| Formula | Space group | Case | Method | Result | measured |
|---|---|---|---|---|---|
| trigonal As4CaY5 | P-3m1 | - | r2SCAN meta-GGA | mass per unit volume 4.60 g/cm3; signed distance to the hull of all other phases (positive above) 49 meV per atom; cohesive energy Ec 4.82 eV/atom; electronic density of states at the Fermi level N(EF) 0.35 per eV per atom | - |
| cubic CrF6PdRb | F-43m | start: r²SCAN | G₀W₀@r2SCAN | G₀W₀(r²SCAN) bandgap 4.05 eV; smallest direct QP gap between same-spin bands from single-shot GW on r2SCAN 5.37 eV; spin splitting of the conduction band edge (r2SCAN+G0W0) 1.31 eV; quasiparticle spin splitting of the VB edge in r²SCAN-based G_0W_0 1.28 eV | - |
| rhombohedral Cl6Cs3Tl | R-3c | - | r2SCAN+rVV10 | volume 37.5 Å³/atom | - |
| tetragonal AgITe2Tl4 | I4/mcm | - | r2SCAN+rVV10 | mass per unit volume 8.56 g/cm3; signed distance to the hull of all other phases (positive above) 69 meV per atom; cohesive energy Ec 2.70 eV/atom | - |
| tetragonal BrFNa2 | P4/mmm | - | DFT (PBE) | volume 21.6 Å³/atom | - |
| monoclinic O4SeTe | P2_1 | - | r2SCAN+rVV10 | volume 14.5 Å³/atom | O4SeTe (P1): volume 15.14 Å³/atom (diffraction) |
| orthorhombic BaO6SrTi2 | Pmm2 | under 9 GPa | DFT (PBEsol) | mean high-frequency relative permittivity 6.497; mean long-wavelength refractive index 2.549 | Ba0.5Sr0.5TiO3 (alloy, Pm-3m): electronic permittivity 5.37 (298 K, square of refractive index, film deposited at 0% OMR, refractive index squared), refractive index 2.45 (film, at 470 nm, 298 K) |
| PdAsS | P213 | - | r2SCAN+rVV10 | mass per unit volume 6.67 g/cm3; signed distance to the hull of all other phases (positive above) -61 meV per atom; cohesive energy Ec 3.96 eV/atom; electronic density of states at the Fermi level N(EF) 0.48 per eV per atom | - |